Computed values

Compound; Space group; Functional; Pressure coefficient dω/dp of the highest optical phonon [cm-1/GPa]; Mode Grüneisen parameter of the highest-frequency phonon; Minimum phonon Gruneisen parameter with a low-frequency cutoff of 50 cm-1; Volumetric elastic modulus [GPa]; measured
BaPtAs; P213; r²SCAN+rVV10; 6.0; 2.05; 0.1; 81; -
zinc metasilicate ilmenite; -; r2SCAN; 3.8; 1.00; 0.68; 210; bulk modulus = 216 GPa (powder, static compression to 12 GPa)